Formula, Space group, System, Functional, Remark, Result, expt.
Ga4 Ge1 Sb2 Se1, I-42m, positive charge carriers (holes), r2SCAN + spin-orbit coupling, "The undoped crystal's own electrons and holes change the coefficient by 10 μV/K or more up to 10¹⁹ per cm³ at 600 K and up to 10¹⁹ at 900 K, and the second set's often at heavier doping and lower temperature too. Those values, of which some even have their sign reversed, hang on the gap, and on giving electrons and holes the same relaxation time. r2SCAN usually makes a gap too narrow. HSE06 gives these bands a gap of 0.58 eV", 900 K Seebeck coefficient when doped to 1e+18 carriers per cubic centimeter -104 μV K⁻¹; 900 K Seebeck coefficient when doped to 1e+19 carriers per cubic centimeter 93 μV K⁻¹; 900 K Seebeck coefficient when doped to 1e+20 carriers per cubic centimeter 222 μV K⁻¹; 900 K Seebeck coefficient when doped to 1e+21 carriers per cubic centimeter 99 μV K⁻¹, -
Ge1 Mg2 N4 Ti1, Pmn21, -, r²SCAN, -, single-crystal elastic constant C11 283 GPa; single-crystal elastic constant C12 111 GPa; single-crystal elastic constant C13 105 GPa; single-crystal elastic constant C22 263 GPa; single-crystal elastic constant C23 106 GPa; single-crystal elastic constant C33 212 GPa, -
BaY2Si2O7F2, P-1, "Al on Si's site, site 2i at 0.27 0.93 0.22", r2SCAN with HSE06 band edges, further charges may be stable, PL band width W(300 K) for electron capture by the 0 state 0.81 eV, -
Ca2GaNbO6, P21/c, (001) surface, r²SCAN, -, surface energy per unit area 1.3 J/m2, -
C11H15N3O7, P-1, -, r2SCAN+rVV10 shifted to the HSE06 gap, -, photon energy hν at the 1 per micron onset of direct absorption 3.18 eV; calculated offset of the absorption onset above the band gap 0.05 eV; photon energy hν at the 10 per micron onset of direct absorption 3.18 eV; α at 589 nm (direct transitions only) 0.00 per μm; photovoltaic efficiency limit of a 0.5 μm film from direct optical transitions 2.9 %, -
Ba2Ta5Nb3O12, Fmmm, -, r²SCAN, -, crystal density 9.545 g/cm^3; mean distance to the closest neighbouring atom 2.161 angstrom; lattice constant a 8.352 angstrom; lattice parameter b 8.377 angstrom; unit-cell edge length c 16.41 angstrom; mean separation ⟨d⟩ between niobium and its 4 closest neighbors 2.116 angstrom, -
As2 Mn2 Sr1 (001) surface, I4/mmm, -, r²SCAN, -, surface energy per unit area 0.6 J/m2, -
cubic perovskite barium tin oxide, -, -, HSE, -, calculated min. direct gap 3.08 eV; calculated band gap including spin-orbit coupling 2.64 eV, "smallest direct gap = 3.57 eV (cubic perovskite, single crystal, 300 K, STEM-EELS), band gap = 2.99 eV (cubic perovskite, single crystal, 297 K, indirect, optical transmission)"
O2 Sc1 Se1 Y1, P21/m, at a temperature of 600 K, r²SCAN, -, intragrain lattice thermal conductivity along a for a grain size of 100 nm 1.9 W/m·K; κ_L along b in a single 100 nm grain 4.3 W/m·K; grain-interior phonon thermal conductivity parallel to c at 100 nm grain size 2.8 W/m·K, -
La2ZrTiIr2, Ibam, -, r²SCAN, -, volume per atom 24 A^3/atom, -
La(0001) (P63/mmc) deposited on ZrO2(111) (Fm-3m), -, -, r2SCAN+rVV10 with HSE06 band edges, this method failed a lab check: a barrier's change between two metals on one substrate, electron injection barrier 0.61 eV; hole injection barrier 4.39 eV, -
La2 Ni1 O6 Sc1 (10-1) surface, P21/c, "top layer O, then O and O", r2SCAN+U, -, surface energy per unit area 1.3 J/m2, -